Computed values

crystal, space group, system, functional, volume per atom [Å³ per atom], measured
L12 Ni₃Fe, Pm3̄m, +2.4% biaxial strain in the (001) plane, optB88-vdW, 11.2, unstrained Ni3Fe (Pm-3m): volume = 11.14 Å³/atom (diffraction)